Computed values

According to HSE, an aluminum monovacancy in Al₂SbAs (P4̄m2) (remark: further charges may be stable) has a PL FWHM (300 K, electron capture, initial charge 0) of 0.36 eV.

At the rVV10 level, Mg₂CdI₆ (C2/m) shows a lowest ω_opt(Γ) (< 0 if imaginary) of 34.96 cm-1.

At the r²SCAN level, Tb₅YN₄ (Cm) shows an incompressibility of 111 GPa.

According to r2SCAN+rVV10, P63/mmc Ti(10-10) on P63mc MgTe(10-10) has a shortest interatomic distance across the interface of 2.67 Å and an interface dipole potential of -0.0224 eV.

According to r2SCAN+rVV10, the (10-10) surface of alpha-MnTe (P63/mmc) (ending in Te over 2 Mn, from the bulk band edges) has a VBM depth below vacuum of 5.2 eV. Experimentally, MnTe (P63mc) has a surface ionisation energy of 5 eV (film, UPS work function plus XPS valence-band maximum).

According to GGA-PBEsol, SrGaBS₄ (P4/nbm) (remark: without LO-TO splitting) has a top zone-centre optical mode of 643 cm-1.

At the r2SCAN with HSE06 band edges level, interstitial Li in ZnSe2O5 (Pbcn) (in equilibrium with the phases into which the crystal would decompose) (remark: further charges may be stable) shows an E_form at the VBM (q = +1) of -0.73 eV.

According to r²SCAN, Sr₂PdAuIn₄ (Amm2) (remark: metallic, and in good metals electrons carry most of the heat) has a Pugh ratio (K/G) of 2.00, a longitudinal sound velocity vL of 3.34 km/s, a transverse speed of sound of 1.83 km/s, an average sound velocity of 2.04 km/s, a Debye characteristic temperature of 207 K and a κ_min of 0.45 W/(m K).

At the SevenNet-0 (machine-learned potential) level, lanthanum diarsenide (LaAs₂) (P2₁/c) shows an enthalpy of formation of -1.1 eV/atom.

According to r²SCAN, BaCaPd₂ (R3̄m) has a worst-axis resistivity scaling figure of merit ρ0 × λ of 58.8 ×10⁻¹⁶ Ω m².

According to HSE, C₁₀H₁₇NO (P1̄) has a theoretical Eg^dir of 4.36 eV and a theoretical band-gap energy (incl. SOC) of 4.33 eV.

According to r2SCAN with spin–orbit coupling, CuCdGaS₃ (Cm) (remark: The undoped crystal's own electrons and holes change the coefficient by 10 μV/K or more up to 10¹⁸ per cm³ at 600 K and up to 10¹⁹ at 900 K, and the second set's often at heavier doping and lower temperature too. Those values, of which some even have their sign reversed, hang on the gap, and on giving electrons and holes the same relaxation time. r2SCAN usually makes a gap too narrow. HSE06 gives these bands a gap of 1.42 eV) has an intrinsic S at 600 K of -296 uV/K and an intrinsic S at 900 K of -206 uV/K.

According to rVV10, Sr₂TeCl₂ (P3̄m1) has a highest zone-center phonon frequency of the computed cell of 190.7 cm-1.

According to r2SCAN with spin–orbit coupling, holes in Cu3VTe3Se (R3m) (remark: The undoped crystal's own electrons and holes change the coefficient by 10 μV/K or more up to 10¹⁸ per cm³ at 600 K and up to 10¹⁹ at 900 K, and the second set's often at heavier doping and lower temperature too. Those values hang on the gap, and on giving electrons and holes the same relaxation time. r2SCAN usually makes a gap too narrow. HSE06 gives these bands a gap of 1.03 eV) has a Seebeck coefficient at 900 K and a carrier concentration of 1e+18 cm⁻³ of 282 uV/K, a Seebeck coefficient at 900 K and a carrier concentration of 1e+19 cm⁻³ of 330 uV/K, a Seebeck coefficient at 900 K and a carrier concentration of 1e+20 cm⁻³ of 234 uV/K and a Seebeck coefficient at 900 K and a carrier concentration of 1e+21 cm⁻³ of 114 uV/K.

At the r²SCAN level, BaCoRuP₂ (I4̄m2) shows a ρph(300 K) along the best-conducting direction (r2SCAN, SOC-corrected where applicable) of 18.04 μΩ·cm.

At the r2SCAN+rVV10 level, Rb₆BaI₈ (Fm3̄m) shows a main component Vzz of the EFG tensor at Rb of 0.60 ×10²¹ V/m², an asymmetry parameter η of the Rb EFG tensor of 0.67, a Rb quadrupolar coupling constant CQ (absolute value) of 1.93 MHz, a highest ν_NQR(Rb) of 1.03 MHz and a main component Vzz of the EFG tensor at Ba of 0.00 ×10²¹ V/m².

According to r²SCAN, Hf₆FeCo (Amm2) has a nearest-neighbour bond length d(Hf–Co) of 2.58 Å and a nearest-neighbour bond length d(Hf–Fe) of 2.59 Å.

According to r²SCAN, SbB₃O₆ (C2) (calculated at 600 K) has a median group velocity vg of the heat carriers of 3.5 km/s.

At the r2SCAN+rVV10 level, amorphous Ge26Te74 (remark: a learned potential made the glass) shows a vibrational specific heat (harmonic, T = 100 K) of 0.177 kJ/(kg K), a vibrational specific heat (harmonic, T = 150 K) of 0.198 kJ/(kg K), a vibrational specific heat (harmonic, T = 200 K) of 0.207 kJ/(kg K), a vibrational specific heat (harmonic, T = 250 K) of 0.211 kJ/(kg K), a vibrational specific heat (harmonic, T = 300 K) of 0.214 kJ/(kg K) and a vibrational specific heat (harmonic, T = 400 K) of 0.217 kJ/(kg K).

At the HSE06 with spin–orbit coupling level, InAsSe (Pnma) shows a conductivity-to-relaxation-time ratio (undoped, b direction, 600 K) of 9.5e-05 ×10¹⁸ per Ω m s, a conductivity-to-relaxation-time ratio (undoped, b direction, 900 K) of 0.0097 ×10¹⁸ per Ω m s, a σcc/τ at zero doping and T = 600 K of 6.7e-05 ×10¹⁸ per Ω m s and a σcc/τ at zero doping and T = 900 K of 0.0059 ×10¹⁸ per Ω m s.

According to GGA-PBEsol, dimanganese arsenide (Mn₂As) (P4/nmm) (cell parameters taken from Mn₂Sb) has a lowest ω_opt(Γ) (< 0 if imaginary) of 34.27 cm-1.

At the r2SCAN+rVV10 with HSE06 band edges level, Fd-3m Ge(100) on I4/mmm Sr3Ti2O7(001) shows a valence band discontinuity ΔEv (positive if higher in Ge) of 3.58 eV and a conduction band discontinuity ΔEc (positive if higher in Ge) of 0.802 eV.

According to r2SCAN+U, HfVO₄ (P2/c) (calculated at 600 K) has a median mean free path of heat-carrying phonons of 15 nm, a median group velocity vg of the heat carriers of 3.3 km/s and a median relaxation time of heat-carrying phonons of 4.2 ps.

At the r2SCAN+rVV10 level, Ca(NH3)2(BH4)2 (Pbcn) shows an E_above_hull of 0.0 meV atom⁻¹, an energy of cohesion of 3.43 eV/atom and a volumetric mass density of 1.11 g/cm3.

At the HSE06 with spin–orbit coupling level, the Al₀.₃₁₂₅Ga₀.₆₈₇₅P₀.₈₁₂₅Sb₀.₁₈₇₅/GaAs interface, coherently strained to (001)-oriented GaAs shows a valence band discontinuity ΔEv (positive if higher in Al₀.₃₁₂₅Ga₀.₆₈₇₅P₀.₈₁₂₅Sb₀.₁₈₇₅) of -0.152 eV, a theoretical Eg(Al₀.₃₁₂₅Ga₀.₆₈₇₅P₀.₈₁₂₅Sb₀.₁₈₇₅) of 1.528 eV and a theoretical Eg(GaAs) of 1.304 eV.

At the r²SCAN level, CaTiF₅ (Immm) (remark: not the ground state) shows a volumetric mass density of 2.814 g/cm3, a mean nearest-neighbor separation of 1.993 Å, a length of lattice vector a of 3.940 Å, a unit cell dimension b of 6.638 Å, a cell parameter along the c axis of 8.256 Å and an average nearest-neighbor distance at the 6-coordinate Ti site of 1.965 Å.

According to HSE, CaInO2Cl (C2/m) has a theoretical lowest direct band-gap energy E_dir of 4.599 eV.

At the r2SCAN+rVV10 level, NiAl(110) [Pm3̄m] grown on Rb₂Te(110) [Fm3̄m] (remark: this method failed a lab check: work of separation) shows a work of separation per unit area of 0.596 J/m².

According to r2SCAN with spin–orbit coupling, Ba₃Si₂P₄ (C2/c) has a valence-band spin splitting of 0.00 meV, a k-linear spin-splitting coefficient of the valence band of 0.00 eV Å, a conduction-electron spin splitting of 0.00 meV and a linear spin-splitting coefficient of the conduction band of 0.00 eV Å.

According to HSE, Sc₄PtAg₂Ga (R3̄m) has a theoretical band gap of 0.0 eV.

At the HSE level, alpha-lithium aluminum hydride shows a theoretical Eg^dir of 6.05 eV and a theoretical band-gap energy (incl. SOC) of 5.73 eV.

According to r2SCAN+rVV10, uranyl tellurite (UTeO₅) (Pbcm) has a n(U 6d) per atom summed over filled states of 1.7, a centre of gravity of the occupied U 6d states with respect to the top of the valence band of -3.45 eV, a n(U 5f) per atom summed over filled states of 2.6, a centre of gravity of the occupied U 5f states with respect to the top of the valence band of -1.91 eV, a n(Te 5s) per atom summed over filled states of 1.4 and a centre of gravity of the occupied Te 5s states with respect to the top of the valence band of -8.05 eV.